compound & method & unit cell volume [Å³] \\
\hline
HCSN (Pbca, Z = 16, 296 K, diffraction) & experiment & 930 \\
NbFeB (ZrNiAl type (ordered Fe2P), P-62m, 9 atoms per cell, X-ray diffraction) & experiment & 101 \\
CdAg (Pm-3m, 2 atoms per cell, X-ray powder photographs) & experiment & 37 \\
TiSe (hexagonal, P63/mmc, 4 atoms per cell) & experiment & 69 \\
V3Ge (Pm-3n, 8 atoms per cell, diffraction) & experiment & 108 \\
Fe3C (Pnma, 16 atoms per cell, 100 K, diffraction) & experiment & 155 \\
BaCoO3 (P63/mmc, Z = 2, powder) & experiment & 131 \\
SnBi4Te7 (P-3m1, 12 atoms per cell) & experiment & 401 \\
CeIr3Si2 (orthorhombic ErRh3Si2-type, Imma, 24 atoms per cell, powder X-ray diffraction) & experiment & 391 \\
C8H12PtS4 (P-1, 25 atoms per cell, 100 K, diffraction) & experiment & 288 \\
ZnIn2S4 (P-3m1, 14 atoms per cell, diffraction) & experiment & 317 \\
SrGe2 (P-3m1, Z = 1, experimental value quoted from Evers et al.) & experiment & 75 \\
Cr2GaN (P63/mmc, 8 atoms per cell, powder XRD) & experiment & 92 \\
Cs2NaFeCl6 (Fm-3m, 40 atoms per cell, 295 K, powder X-ray diffraction) & experiment & 1110 \\
Ba3Al3P5 (rhombohedral, R-3c, hexagonal axes, 198 atoms per cell, 200 K) & experiment & 5340 \\
VO (rock salt, Fm-3m, Z = 4) & experiment & 68 \\
Y2InCl7 (Pnma, 40 atoms per cell, diffraction) & experiment & 1110 \\
Si (diamond, Fd-3m, 8 atoms per cell, 300 K) & experiment & 160 \\
CsPbCl3 (cubic perovskite, Pm-3m, Z = 1) & experiment & 177 \\
Na8Fe2O7 (P21/c, Z = 4, diffraction) & experiment & 925 \\
Tl4P4O12 (P-421c, 40 atoms per cell) & experiment & 646 \\
LaNi2Si2 (BaAl4 type, I4/mmm, 10 atoms per cell) & experiment & 164 \\
KNa4GeAs3 (Pnma, 36 atoms per cell, diffraction) & experiment & 961 \\
BaCuCO3F2 (Pbcm, 32 atoms per cell, diffraction) & experiment & 400 \\